Simulation summary

formula  symmetry  case  functional  theoretical min. direct gap [eV]  experiment
TaAlO4  F-43m, No. 216  -  HSE  6.469  -
cubic ZnTe  -  sheared by +4.5% between the [001] and [110] axes  HSEsol  1.929  unstrained ZnTe (F-43m): band gap = 2.39 eV (2 K)
stannite CdCu2SiTe4  I-42m, No. 121  biaxial ε∥ = +1.5%, (001) plane  GGA-PBEsol  0.261  -
Hf3SnO8  I-42m  -  GAM  3.755  -
In2PAs  Pm  +1% biaxial strain in the (100) plane  HSE  0.770  -
LaLi3Sb2  P-3m1, No. 164  lattice parameters set to Li3LaBi2 values  GGA-PBEsol  0.717  -
C3H7NO2  P-1, No. 2  -  LC-ωPBE  13.07  -
In2AlN3  P3m1  -  GLLB-SC  1.128  -